Computed values

| Formula | Space group | Case | measured | Method | Remark | Result |
|---|---|---|---|---|---|---|
| cubic AlAs(110)/monoclinic ScAl₃N₄(010) [wurtzite (11-20)] interface | - | - | - | r2SCAN+rVV10 with HSE06 band edges | - | valence band step from the substrate to the film 1.69 eV; conduction band step from the substrate to the film -1.37 eV |
| Y₃InS | Pm3̄m | - | - | DFT-PBEsol | - | min. optical phonon freq. at Γ (imag. as negative) 60.48 cm^-1 |
| FrPu2Cl7 | Cmmm | - | - | DFT-HSE06 | - | calculated smallest valence-to-conduction band separation at the same k-point 3.55 eV |
| cubic K₂O(111)/tetragonal Sr₂TiO₄(001) junction, fit 2 | - | - | - | r2SCAN+rVV10 | - | work of separation 0.522 J/m²; shortest nearest-neighbour distance across the interface 2.52 Å; interface dipole barrier -0.946 eV |
| C16H2Br2F10N4 | P-1 | - | volume 12.45 Å³/atom (100 K, diffraction) | HSE06+D3 | - | volume 12.7 A^3/atom |
| HfTiS₄ | C2/m | - | - | HSE06 with spin–orbit coupling | - | intrinsic σ/τ along the most conductive axis at 600 K 0.00038 ×10¹⁸ per Ω m s; intrinsic σ/τ along the most conductive axis at 900 K 0.026 ×10¹⁸ per Ω m s; undoped electrical conductivity normalised by relaxation time τ (second principal axis, 600 K) 0.00028 ×10¹⁸ per Ω m s; undoped electrical conductivity normalised by relaxation time τ (second principal axis, 900 K) 0.020 ×10¹⁸ per Ω m s; relaxation-time-normalized conductivity at 600 K (undoped, third-highest principal value) 0.00027 ×10¹⁸ per Ω m s; relaxation-time-normalized conductivity at 900 K (undoped, third-highest principal value) 0.017 ×10¹⁸ per Ω m s |
| VGeP | P4/nmm | - | - | PET-MAD-S 1.6 (machine-learned potential) | - | min. optical phonon freq. at Γ (imag. as negative) 124.6 cm^-1 |
| Pt₇Ni₅ | Pmm2 | ε_biax = +2% in the (010) plane, all other strains zero | - | DFT-PBEsol | - | mean nearest-neighbor separation 2.597 Å; min. Ni–1NN distance 2.570 Å; longest Ni bond length in the first coordination shell 2.763 Å |
| Hf₂Zr₈NiSb₅ | I422 | - | - | DFT-r2SCAN | - | density ρ 8.53 g/cm3; formation energy ΔE_cp relative to the most competing phases 35 meV/atom; E_coh 5.43 eV/atom; N(E_F) 0.60 per eV per atom |
| Zr₁₀Si₃Sb₃ | P6̄2m | - | - | DFT-r2SCAN | - | Fermi-level density of states 0.55 per eV per atom |
| Ba₆GeP₂ | C2/m | - | - | r2SCAN+rVV10 | - | E_above_hull 109 meV/atom; E_coh 3.54 eV/atom; density ρ 3.78 g/cm3 |
| Y3Ga2Sn2 | Immm | - | - | DFT-r2SCAN | - | R(450 nm) 47 %; R(550 nm) 51 %; R(633 nm) 50 %; R(650 nm) 50 % |
| Rb2AgCdCl5 | Cmc21 | - | - | r2SCAN+rVV10 | - | effective mass of holes in the a direction 2.6 m_0; hole effective mass along c 2.8 m_0 |
| CrVS₃ | P2₁/m | T = 600 K | - | DFT-r2SCAN | - | median velocity of phonons carrying heat along the best-conducting direction 2.5 km s⁻¹; median relaxation time of heat-carrying phonons along the highest-κ direction 5.9 ps |
| C₇H₁₈N₂ | Cmc2₁ | - | - | r2SCAN+rVV10 | - | per-atom electron population of the occupied C(2p) states 3.0; mean energy of the filled carbon 2p states measured from the valence band edge -4.81 eV; per-atom electron population of the occupied H(1s) states 0.7; mean energy of the filled hydrogen 1s states measured from the valence band edge -5.25 eV; per-atom electron population of the occupied N(2p) states 4.2; mean energy of the filled nitrogen 2p states measured from the valence band edge -4.04 eV |
| Zr₂AuAl | I4/mmm | - | - | DFT-r2SCAN | - | imaginary part of the dielectric constant due to interband transitions at 3 eV 14; imaginary part of the dielectric constant due to interband transitions at 5 eV 9.2 |
| Cu(111) coating on ZnO(101̄0) | - | - | - | r2SCAN+rVV10 | this method failed a lab check: a work of adhesion's change between two substrates | work of separation 1.60 J/m²; W_ad (capped at 2γ_metal) 1.60 J/m²; θ_c 98 deg |
| NbTcP | Pnma | - | - | DFT-r2SCAN | - | lightness in the CIE L*a*b* color space 79; CIELAB a* 1; colour coordinate b* 0.00; metric chroma C*_ab 1 |
| Mg₆PdBi₂ | P6̄2m | - | - | DFT-r2SCAN | - | density ρ 5.37 g/cm3 |
| cubic potassium niobate | - | under 4 GPa pressure | KNbO3 (P4mm) at ambient pressure: volume 12.98 Å³/atom (diffraction) | LAK | - | volume 13.1 A^3/atom |
| Fr₂LiEuI₆ | Fm3̄m | - | - | r2SCAN+rVV10 | - | abs(m_spin) on Eu (SOC) 6.45 μB; net spin moment μ_S from a spin-orbit calculation 6.15 μB per formula unit |
| Na₃Yb₂CrO₆ | C2/m | - | - | r2SCAN+U shifted to the HSE06 gap | - | static refractive index n(0) 1.77; optical permittivity ε_opt 3.14; RI at 589 nm 1.79; long-wavelength Δn 0.099; birefringence at a wavelength of 589 nm 0.105; V-number 55 |
| Rb₃Mg₂Cl₇ | I4/mmm | - | - | r2SCAN+rVV10 | - | E_above_hull 0.0 meV/atom; E_coh 3.59 eV/atom; density ρ 2.87 g/cm3 |
| A15 V₃Pt | - | -1.5% strain applied along the [110] axis | unstrained V3Pt (Pm-3n): volume 13.95 Å³/atom (diffraction) | DFT-HSE06 | - | volume 13.4 A^3/atom |